Simulation summary

C₁₆H₈N₂ [No. 2] / r2SCAN+D3(BJ) (remark: without LO-TO splitting) / highest phonon wavenumber at q = 0 (without LO–TO splitting) 3206 cm-1
cubic perovskite CsMnCl₃ / r2SCAN+U+rVV10 (remark: without LO-TO splitting) / highest phonon wavenumber at q = 0 (without LO–TO splitting) 228 cm-1
Cu2O [Pn-3m], +3% biaxial strain in the (111) plane / r2SCAN meta-GGA (remark: without LO-TO splitting) / highest phonon wavenumber at q = 0 (without LO–TO splitting) 643 cm-1; vs lab value: unstrained Cu2O (cuprite, Pn-3m): highest zone-centre phonon = 605 cm⁻¹ (single crystal, infrared reflectance with Kramers-Kronig transformation)
Sn₂TiS₃Se₃ [No. 146] / r2SCAN+rVV10 (remark: without LO-TO splitting) / highest phonon wavenumber at q = 0 (without LO–TO splitting) 337 cm-1
K2ReF8 [Pnma] / r2SCAN meta-GGA (remark: without LO-TO splitting) / highest phonon wavenumber at q = 0 (without LO–TO splitting) 649 cm-1
Y₂ScN₃ [No. 164] / r2SCAN meta-GGA (remark: without LO-TO splitting) / highest phonon wavenumber at q = 0 (without LO–TO splitting) 604 cm-1
SrCr₂O₄ [No. 59] / r2SCAN+U (remark: without LO-TO splitting) / highest phonon wavenumber at q = 0 (without LO–TO splitting) 667 cm-1
MoNiCu2 [P4mm] / PET-OMat-S (machine-learned potential) (remark: without LO-TO splitting) / highest phonon wavenumber at q = 0 (without LO–TO splitting) 255 cm-1
cubic ZrO₂ [No. 225] / BLYP (remark: without LO-TO splitting) / highest phonon wavenumber at q = 0 (without LO–TO splitting) 538 cm-1; vs lab value: ZrO2 (monoclinic, P21/c): highest zone-centre phonon = 753 cm⁻¹ (powder, Raman spectroscopy)
Hg₅S₄Te [No. 160] / DFT (PBEsol) (remark: without LO-TO splitting) / highest phonon wavenumber at q = 0 (without LO–TO splitting) 277 cm-1
SrZn₂O₃ [No. 71] / vdW-DF-cx (remark: without LO-TO splitting) / highest phonon wavenumber at q = 0 (without LO–TO splitting) 582 cm-1
YScO₄ [No. 8], at p = 3 GPa / HSE06 hybrid DFT (remark: without LO-TO splitting) / highest phonon wavenumber at q = 0 (without LO–TO splitting) 1020 cm-1
Sc₃AlO₆ [No. 206] / HSE06 hybrid DFT (remark: without LO-TO splitting) / highest phonon wavenumber at q = 0 (without LO–TO splitting) 696 cm-1
GeF4 [I-43m] / PBEsol+D3(BJ) (remark: without LO-TO splitting) / highest phonon wavenumber at q = 0 (without LO–TO splitting) 713 cm-1
CuAg [No. 164] / EAM (force field) (remark: without LO-TO splitting) / highest phonon wavenumber at q = 0 (without LO–TO splitting) 228 cm-1
wolframite-type MgWO4 [P2/c], +1.6% biaxial strain in the (001) plane / r2SCAN meta-GGA (remark: without LO-TO splitting) / highest phonon wavenumber at q = 0 (without LO–TO splitting) 907 cm-1; vs lab value: unstrained MgWO4 (P2/c): highest zone-centre phonon = 917 cm⁻¹ (Raman spectroscopy)
CaLa₂ZrO₆ [No. 148] / r2SCAN meta-GGA (remark: without LO-TO splitting) / highest phonon wavenumber at q = 0 (without LO–TO splitting) 673 cm-1
CuAu-ordered GaAlAs₂ [No. 115] / r2SCAN+rVV10 (remark: without LO-TO splitting) / highest phonon wavenumber at q = 0 (without LO–TO splitting) 377 cm-1
SiCl₄ [No. 121], lattice parameters set to SiBr₄ values / PET-MAD-S 1.6+D3(BJ) (machine-learned potential) (remark: without LO-TO splitting) / highest phonon wavenumber at q = 0 (without LO–TO splitting) 582 cm-1
CaPb2I6 [C2/m] / rVV10 (remark: without LO-TO splitting) / highest phonon wavenumber at q = 0 (without LO–TO splitting) 179 cm-1
SrZrF₆ [No. 225] / SevenNet-l3i5 (machine-learned potential) (remark: without LO-TO splitting) / highest phonon wavenumber at q = 0 (without LO–TO splitting) 613 cm-1
In₂BiSbSe₄ [No. 10] / DFT (PBEsol) (remark: without LO-TO splitting) / highest phonon wavenumber at q = 0 (without LO–TO splitting) 136 cm-1
Ba3BO4F [I4/mcm] / r2SCAN meta-GGA (remark: without LO-TO splitting) / highest phonon wavenumber at q = 0 (without LO–TO splitting) 799 cm-1
YRhP [No. 109] / DFT (PBEsol) (remark: without LO-TO splitting) / highest phonon wavenumber at q = 0 (without LO–TO splitting) 391 cm-1